[r2SCAN+rVV10] BaInSe2 (P21/c): electric field gradient (EFG) Vzz at barium nuclei = 3.69 ×10²¹ V/m², EFG asymmetry parameter η at the Ba site = 0.73, magnitude of e²qQ/h at the Ba site = 21.1 MHz, highest-frequency Ba NQR line = 11.4 MHz, electric field gradient (EFG) Vzz at indium nuclei = -7.17 ×10²¹ V/m², EFG asymmetry parameter η at the In site = 0.57
[r2SCAN+rVV10] NaTbMgZr2B5 (P-3m1) (remark: 4f levels left out): theoretical energy gap = 0.00 eV
[r2SCAN+rVV10] As2Ca2Sr (P-3m1) (remark: without LO-TO splitting): ω_max(Γ) = 222 cm^-1
[r2SCAN+rVV10] 1T-HfS2 (P-3m1), (0001) surface, ending in S over Hf, from the bulk band edges: surface ionization energy = 6.52 eV
[HSE06 hybrid DFT] Bi2O7Zr2 (P21): theoretical Eg^dir = 4.50 eV, theoretical band gap in the presence of spin-orbit coupling = 3.89 eV, theoretical direct band gap with SOC = 3.97 eV [lab value: Bi2O7Zr2 (defect fluorite, Fm-3m): band gap = 2.27 eV (powder, UV-Vis-NIR diffuse reflectance)]
[HSE06+SOC] AlB2GaO6 (R-3), holes in the valence band: Seebeck coefficient S at T = 900 K and doping concentration 1e+18 cm⁻³ = 857 μV K⁻¹, Seebeck coefficient S at T = 900 K and doping concentration 1e+19 cm⁻³ = 658 μV K⁻¹, Seebeck coefficient S at T = 900 K and doping concentration 1e+20 cm⁻³ = 461 μV K⁻¹, Seebeck coefficient S at T = 900 K and doping concentration 1e+21 cm⁻³ = 268 μV K⁻¹
[r2SCAN+U+rVV10] Br6Mg2Ni (C2/m): electron effective mass along b = 1.9 mₑ, electron effective mass along a direction 7° from [101] = 38 mₑ
[HSE06 hybrid DFT] ErBi (Fm-3m), holes: Seebeck coefficient S at T = 600 K and doping concentration 1e+18 cm⁻³ = -10 μV K⁻¹, Seebeck coefficient S at T = 600 K and doping concentration 1e+19 cm⁻³ = -10 μV K⁻¹, Seebeck coefficient S at T = 600 K and doping concentration 1e+20 cm⁻³ = -9 μV K⁻¹, Seebeck coefficient S at T = 600 K and doping concentration 1e+21 cm⁻³ = 10 μV K⁻¹
[HSE06 hybrid DFT] CuV3O8 (Cm): high-frequency dielectric constant = 10.1, refraction index = 3.18, Δn = 2.075, below-gap reflectance = 0.271, electronic dipole polarizability = 26.5 Å³ per formula unit
[r2SCAN meta-GGA] Cl as an interstitial at the interface of TiSi(111) on Si(001), 1.12×10¹⁴ per cm² (remark: another sort of site lies lower; a lone dopant may differ; an idealized interface; this method failed its lab check): electron Schottky barrier height = 0.37 eV, SBH for holes = 0.41 eV
[r2SCAN+D3(BJ)-ATM] GePdSiV (Pmn21), using the HfPdGeSi cell parameters: density of states within about 0.2 eV of the Fermi energy = 0.755 states/eV per atom, spin polarization around the Fermi energy = 10.25 %, maximum site-projected spin moment = 1.859 μ_B
[PBEsol+DMFT] NPTi3 (I4/mcm): largest screened d-shell local moment in the paramagnetic phase = 0.205 μ_B, largest unscreened (instantaneous) d-shell local moment = 1.612 μ_B, quasiparticle mass renormalisation = 1.224
[r2SCAN meta-GGA] Ca2LaNbO6 (P21/c): splitting of the top two valence bands = 0.00 eV
[r2SCAN+D3(BJ)] SeTeZr (C2/m), free-standing 2D crystal, 2-layer: cleavage energy = 0.36 J/m²
[r2SCAN meta-GGA] Al9MgNi3 (C2/m): small-sphere absorption in water over the 400–700 nm range = 10 μm²/μm³, small-sphere absorption in water over the 700–1350 nm range = 3.1 μm²/μm³
[HISS] tetragonal rutile O2Sn, applied [001]–[110] shear of +3.6%: frequency of the lowest Γ-point optical mode (negative values denote imaginary frequencies) = 139.1 cm^-1
[r2SCAN shifted to the HSE06 gap+SOC] C8H20Br4N2Pb (P21/c): long-wavelength limit of the optical refractive index n∞ = 1.87, high-frequency dielectric constant = 3.51, refractive index at 589 nm = 2.00, long-wavelength birefringence = 0.063, Δn(589 nm) = 0.148, photon energy at which the direct absorption coefficient reaches 1 μm⁻¹ = 2.32 eV
[r2SCAN meta-GGA] CrCsTe2(11-20) surface (R-3m), 6.2 Å thin film: E_surf = 0.32 J/m²
[r2SCAN meta-GGA] H6O6Rb2Sn (R-3): magnitude of e²qQ/h at the H site = 0.265 MHz, highest-frequency H NQR line = 0.201 MHz
[r2SCAN+U with the gap of HSE06, with independent particles] Mn2O5V (C2/c): k (film, λ = 365 nm) = 0.37, film RI at 365 nm = 2.72
[DFT-LDA] D022 Al3Nb, substitutional gold on the niobium site (Au_Nb), site fraction 1/9 (remark: doubtful: it includes the strain energy of another functional's geometry): substitution energy = 2.01 eV
[r2SCAN+rVV10] amorphous 71.4SiO2-19B2O3-9.5ZrO2 (mol%) (remark: a learned potential made the glass; this method failed its lab check; its conductivities tend to be low): thermal conductivity (Allen-Feldman, 300 K) = 0.688 W m-1 K-1, Dth at room temperature = 0.414 mm²/s
[DFT (PBEsol)] CdMg2SSe3Zn (Cm): longitudinal acoustic velocity (polycrystalline average) = 4.323 km/s, shear sound speed (polycrystalline) = 2.049 km/s, θD from elastic constants = 235.4 K
[r2SCAN meta-GGA] SbSc4Se2 (Cmcm): G = 35.0 GPa, Young's modulus = 91.8 GPa, Poisson ratio (ν) = 0.31, density ρ = 4.90 g/cm³, bulk modulus (K) = 81.0 GPa, elastic anisotropy index Aᵁ = 0.65
[r2SCAN meta-GGA] Co13Pt3 (P-6m2): volume = 11.7 Å³/atom
[r2SCAN meta-GGA] Fe3Ge4 (C2/m), (010) surface, ending in Fe3Ge4 over Fe3Ge4: E_surf = 1.42 J/m²
[HSE06 hybrid DFT] Na2LiCu3C6 (R32), on the lattice of Na2LiAu3C6: theoretical energy gap = 3.14 eV
[r2SCAN meta-GGA] WGe2 (Pnma): volume = 15.7 Å³/atom
[HSE06 hybrid DFT] Cs2CrP3O10 (P21/c): theoretical Eg^dir = 5.19 eV
[r2SCAN meta-GGA] FKO6Te3 (R-3): splitting of the top two valence bands = 0.29 eV
[r2SCAN+U] Ba2MoNpO6 (C2/m): E_hull = 0.0 meV per atom, density ρ = 7.66 g/cm³, E_form (SOC) = -3.101 eV atom⁻¹
[r2SCAN meta-GGA] Li2Mg3O6Ti (C2/m): splitting of the top two valence bands = 0.00 eV